Computed values

HSE06 predicts that Na2GeO3 (space group No. 36) has a volume of 14 Å³/atom. Experiment gives it a volume of 13.78 Å³/atom (diffraction).
HSE06 gives CsRbLu2O4 (space group P-6m2) a calculated least direct gap of 4.69 eV.